{"compound": "cubic Ti3Cu", "space_group": "No. 223", "method": "LDA", "DOS near E_F (about ±0.2 eV) [states/eV per atom]": 1.237, "modulus of rigidity (Hill average) [GPa]": 59.43, "Young's modulus (Voigt–Reuss–Hill average) [GPa]": 156.9, "elastic stiffness constant C11 [GPa]": 250.4, "elastic stiffness constant C12 [GPa]": 93.21, "elastic stiffness constant C44 [GPa]": 49.23}
{"compound": "rhombohedral Ba3Ta2O8", "space_group": "No. 166", "method": "r2SCAN", "isotropic average of the electronic dielectric tensor": 3.46}
{"compound": "rock-salt MgSe", "system": "fluorine dopant on a selenium site (FSe), optimal growth conditions for forming the defect", "method": "r²SCAN with HSE06 band edges", "defect formation enthalpy with the Fermi energy at midgap [eV]": 0.42}
{"compound": "δ′-Ti2N", "space_group": "No. 141", "system": "ε_[001] = +1.2%, uniaxial", "experiment": "unstrained Ti2N (I41/amd): volume = 12.58 Å³/atom (diffraction)", "method": "OFR2", "V/N [A^3/atom]": 13}
{"compound": "monoclinic SrAlF5", "space_group": "No. 14", "system": "fluorine self-interstitial (F_i)", "method": "r²SCAN with HSE06 band edges", "(+/0) CTL above the VBM [eV]": 0.79, "(+/0) CTL below the CBM [eV]": 9.03, "(0/-) CTL above the VBM [eV]": 3.02, "(0/-) CTL below the CBM [eV]": 6.80}
{"compound": "BaZnOS(011)/RbI(100) stack", "method": "r²SCAN+rVV10 with HSE06 band edges", "band offset VBM(BaZnOS) − VBM(RbI) [eV]": 1.19, "band offset CBM(BaZnOS) − CBM(RbI) [eV]": -0.0397}
{"compound": "orthorhombic Ba2BiScTi2O9", "space_group": "No. 65", "method": "r2SCAN", "number of electrons in occupied 5p states per Ba atom": 5.9, "centre of gravity of the occupied Ba 5p states with respect to the top of the valence band [eV]": -10.27, "number of electrons in occupied 6s states per Bi atom": 1.9, "centre of gravity of the occupied Bi 6s states with respect to the top of the valence band [eV]": -9.52, "number of electrons in occupied 6p states per Bi atom": 1.3, "centre of gravity of the occupied Bi 6p states with respect to the top of the valence band [eV]": -3.41}
{"compound": "BaSnO3(100) covered by YCu5(10-10)", "method": "r²SCAN+rVV10", "minimum interfacial distance [angstrom]": 2.00, "interface dipole [eV]": -0.173}